DFT results

rhombohedral BaPbTe2 in R-3m, no. 166 by r2SCAN+rVV10 => cell volume per atom 38.6 Å^3/atom
tetragonal K2AlF5 (potassium pentafluoroaluminate) in P4/mmm, no. 123 by r²SCAN => cell volume per atom 16.1 Å^3/atom; vs lab value: volume = 16.45 Å³/atom (diffraction)
tetragonal CrF6Ni in I4/m, no. 87 by r2SCAN+U => cell volume per atom 13.1 Å^3/atom
rhombohedral InN2Sc in R3m, no. 160 by PET-OMat-S (machine-learned potential) => cell volume per atom 15.4 Å^3/atom
monoclinic CuF5Ni in C2, no. 5 by r2SCAN+U => cell volume per atom 10.8 Å^3/atom
Ga3AsSe3 in Cm by r2SCAN+rVV10 => cell volume per atom 24.1 Å^3/atom
hexagonal vanadium diboride, external pressure of 10 GPa by DFT-LDA => cell volume per atom 7.3 Å^3/atom; vs lab value: VB2 (P6/mmm) at ambient pressure: volume = 7.82 Å³/atom (diffraction)
tetragonal MnV in P4/nmm, no. 129 by GGA-PBE => cell volume per atom 11.9 Å^3/atom; vs lab value: MnV (Pm-3m): volume = 12.19 Å³/atom (diffraction)
NaAcPd4 in F-43m by r²SCAN => cell volume per atom 19.6 Å^3/atom
Li2MgTl in Fm-3m by GGA-PBE => cell volume per atom 19.5 Å^3/atom; vs lab value: volume = 19.68 Å³/atom (diffraction)
zinc-blende aluminum phosphide in F-43m, no. 216, -1% (001) biaxial strain by PET-OMat-S (machine-learned potential) => cell volume per atom 20.7 Å^3/atom
rhombohedral NaPF6 (sodium hexafluorophosphate) in R3, no. 146 by r²SCAN => cell volume per atom 12.4 Å^3/atom; vs lab value: NaPF6 (Fm-3m): volume = 13.79 Å³/atom (diffraction)
trigonal CHfN2Ti2 in P3m1, no. 156 by PET-OMat-S (machine-learned potential) => cell volume per atom 10.6 Å^3/atom
wurtzite ZnS in P63mc by DFT-LDA => cell volume per atom 18.7 Å^3/atom; vs lab value: volume = 19.81 Å³/atom (diffraction)
NaAg2As2 in I4/mmm by r²SCAN => cell volume per atom 21.1 Å^3/atom
tetragonal IrPd in P4/mmm, no. 123 by GGA-PBEsol => cell volume per atom 14.2 Å^3/atom
CaCd2P2 in P-3m1, +0.8% uniaxial strain along [11-20] by GGA-PBEsol => cell volume per atom 21.8 Å^3/atom; vs lab value: unstrained CaCd2P2 (P-3m1): volume = 22.28 Å³/atom (diffraction)
NaCl-type strontium selenide by r2SCAN+D3(BJ) => cell volume per atom 30.4 Å^3/atom; vs lab value: volume = 30.23 Å³/atom (diffraction)
LiMg2P2 in I4/mmm by GGA-PBE => cell volume per atom 20.6 Å^3/atom
CaSO4·2H2O gypsum by r²SCAN => cell volume per atom 10.2 Å^3/atom; vs lab value: volume = 10.24 Å³/atom (diffraction)
BiScSe3 in C2/m by r2SCAN+rVV10 => cell volume per atom 27.5 Å^3/atom
ZrO2 in P42/nmc, at 2.5 GPa by PET-MAD-S 1.6 (machine-learned potential) => cell volume per atom 11.2 Å^3/atom; vs lab value: ZrO2 (P42/nmc) at ambient pressure: volume = 11.13 Å³/atom (diffraction)
tetragonal CuFSeSr in P4/nmm, no. 129 by r2SCAN+rVV10 => cell volume per atom 17.8 Å^3/atom; vs lab value: volume = 18.25 Å³/atom (diffraction)
cubic TlI (thallium iodide) in I-43m, no. 217 by r²SCAN => cell volume per atom 82.1 Å^3/atom; vs lab value: TlI (Pm-3m): volume = 36.99 Å³/atom (diffraction)
trigonal B2InN3 in P3m1, no. 156 by PET-OMAD-S (machine-learned potential) => cell volume per atom 8.7 Å^3/atom
orthorhombic Co2NpPa in P222_1, no. 17 by r²SCAN => cell volume per atom 16.5 Å^3/atom
LaB3O6 in C2/c by r2SCAN+rVV10 => cell volume per atom 10.4 Å^3/atom; vs lab value: volume = 10.53 Å³/atom (diffraction)
MgCdSe2 in P-4m2 by GGA-PBEsol => cell volume per atom 27.2 Å^3/atom
NaCl-type strontium oxide, external pressure of 12 GPa by rigid-ion Morse (force field) => cell volume per atom 15.1 Å^3/atom; vs lab value: SrO (Fm-3m) at ambient pressure: volume = 17.19 Å³/atom (298 K, diffraction)
triclinic Co2Hf6Ni7Sc4 in P-1, no. 2 by r²SCAN => cell volume per atom 16.4 Å^3/atom
Nb3In in Pm-3n by PET-OMat-S (machine-learned potential) => cell volume per atom 19.0 Å^3/atom; vs lab value: volume = 18.64 Å³/atom (diffraction)
trigonal IrLiS2 in P-3m1, no. 164 by r2SCAN+rVV10 => cell volume per atom 15.7 Å^3/atom